[lab-measured] Y2C3 (Pu2C3 type, I-43d, 40 atoms per cell): unit cell volume = 556.6 Å³
[lab-measured] MnAs (NiAs type, P63/mmc, Z = 2, X-ray diffraction): unit cell volume = 68.65 Å³
[lab-measured] Rb2NaVF6 (Fm-3m, Z = 4, diffraction): unit cell volume = 607.2 Å³
[lab-measured] Zr2Fe (I4/mcm, Z = 4, diffraction): unit cell volume = 228.1 Å³
[lab-measured] VSe2 (octahedral coordination, P-3m1, Z = 1): unit cell volume = 59.68 Å³
[lab-measured] Cs2RbYF6 (Fm-3m, 40 atoms per cell, diffraction): unit cell volume = 891.7 Å³
[lab-measured] Ba2Zn2ClF7 (P21/m, Z = 2, diffraction): unit cell volume = 382.1 Å³
[lab-measured] AgBr (sodium chloride structure, Fm-3m, Z = 4, 298 K): unit cell volume = 192.1 Å³